DFT results

| crystal | space group | case | measured | method | remark | result |
|---|---|---|---|---|---|---|
| NaBi3O2(PO4)2 | No. 1 | - | - | r2SCAN | - | electron density of states mass 1.4 m_e; effective density of conduction states at 300 K 4.1e+19 per cm³; distance to the next conduction band 0.46 eV; hole mass 3.1 m_e; hole density of states mass 6.4 m_e; effective density of valence states at 300 K 4e+20 per cm³ |
| ordered RbBr0.625Cl0.375 | No. 166 | - | - | r2SCAN + spin-orbit coupling | - | valence spin splitting 0.00 meV; valence spin splitting coefficient α 0.00 eV Å; conduction spin splitting 0.00 meV; conduction spin splitting coefficient α 0.00 eV Å |
| CdAs2 | No. 98 | C_As defect | - | r2SCAN+rVV10 with HSE06 band edges | - | transition level above valence band (0/-1) 0.01 eV; transition level below conduction band (0/-1) 0.92 eV |
| Ba6PtTi5O18 | No. 156 | - | - | r2SCAN | - | volume 13 Å³ per atom |
| Zr3Ir2Pd | No. 65 | - | - | r2SCAN | - | permittivity at 633 nm (ε1) -6.3; permittivity at 633 nm (ε2) 14 |
| BaPdTe | No. 216 | - | - | QSGW | - | calculated band gap 1.6 eV |
| Sb2O2(CO3) | Cm | - | - | HSE06 | - | electronic permittivity 3.94; refractive index 1.98; birefringence 0.160; reflectance below the gap 0.109; electronic polarisability 13.3 Å³ per formula unit |
| Ga3Al4P7 | No. 160 | - | - | r2SCAN | - | lowest optical phonon at the zone centre (negative if imaginary) 49.59 cm⁻¹; mean lattice thermal conductivity at 300 K 45.27 W/(m K); lattice thermal conductivity across the c axis at 300 K 54.10 W/(m K); lattice thermal conductivity along the c axis at 300 K 27.60 W/(m K); mean lattice thermal conductivity at 300 K with a single isotope of each element 46.33 W/(m K) |
| Bi2O(PO4) | No. 15 | - | - | r2SCAN | - | density 6.56 g/cm³ |
| GaS | No. 58 | - | - | r2SCAN + spin-orbit coupling | - | valence spin splitting 0.00 meV; valence spin splitting coefficient α 0.00 eV Å; conduction spin splitting 0.00 meV; conduction spin splitting coefficient α 0.00 eV Å |
| MgTiF5 | C2/c | - | - | r2SCAN+U | - | energy above hull 41 meV/atom; density 3.14 g/cm³ |
| YScO2S | No. 99 | - | - | r2SCAN | - | electron density of states mass 1.5 m_e; effective density of conduction states at 300 K 4.4e+19 per cm³; distance to the next conduction band 1.52 eV; hole mass 1.2 m_e; hole density of states mass 3.8 m_e; effective density of valence states at 300 K 1.8e+20 per cm³ |
| In3GaO6 | R-3 | Zn substituting for Ga (site 2 of 2), 1 in 4 | - | HSE06 | - | calculated widest gap near the Fermi level 2.163 eV; calculated gap between filled and empty levels 0.483 eV; net spin moment of the cell 1 μB; largest spin moment on one atom 0.113 μB |
| non-crystalline Al0.61Si0.26Ta0.13Ox | - | - | - | r2SCAN+rVV10 | a learned potential made the glass | density 3.80 g/cm³ |
| ordered Hg0.75Zn0.25Te | No. 38 | V_Zn^× defect, 32-atom cell | - | r2SCAN | - | mean outward shift of the defect site's first shell of neighbours -0.107 Å; largest shift of a host atom 0.207 Å |
| Pd4CuAl | Cmmm | - | - | r2SCAN | - | mean Bader charge (Pd) -0.54 e; mean Bader charge (Cu) 0.20 e; mean Bader charge (Al) 1.97 e |
| Sc3GaO | No. 221 | - | - | PBEsol | - | lowest optical phonon at the zone centre (negative if imaginary) 148.4 cm⁻¹ |
| TiS3 | No. 63 | +1.5% biaxial strain in the (010) plane, other dimensions held | - | LDA | - | energy relative to the unstrained cell 4.343 meV/atom; mean in-plane stress, positive in tension 2.573 GPa |
| NbNiB2 | Pnma | - | - | r2SCAN | - | rms displacement at 298 K (Nb, a) 0.053 Å; rms displacement at 298 K (Nb, b) 0.047 Å; rms displacement at 298 K (Nb, c) 0.048 Å; rms displacement at 298 K (Ni, a) 0.053 Å; rms displacement at 298 K (Ni, b) 0.061 Å; rms displacement at 298 K (Ni, c) 0.052 Å |
| M-type GdTaO4 | No. 15 | Gd vacancy migration, ion charge: 3, path: the easiest that leads in all three directions | - | r2SCAN on a learned potential's paths | - | migration barrier in all three directions 3.45 eV |
| Pb2AtBr3 | No. 156 | - | - | r2SCAN+rVV10 | - | volume 37 Å³ per atom |
| Pb2MgTeO6 | Fm-3m | - | volume 12.79 Å³/atom (diffraction) | r2SCAN | - | volume 13 Å³ per atom |
| Ag2PbAlF8 | No. 2 | - | - | HSE06 | - | sizes of the largest moments within atomic spheres (Ag) 0.33 μB; sizes of the largest moments within atomic spheres (F) 0.11 μB |
| SmOBr | P4/nmm | holes | - | r2SCAN + spin-orbit coupling | - | Seebeck coefficient at 900 K (doping 1e+18 per cm³) 768 μV/K; Seebeck coefficient at 900 K (doping 1e+19 per cm³) 570 μV/K; Seebeck coefficient at 900 K (doping 1e+20 per cm³) 373 μV/K; Seebeck coefficient at 900 K (doping 1e+21 per cm³) 183 μV/K |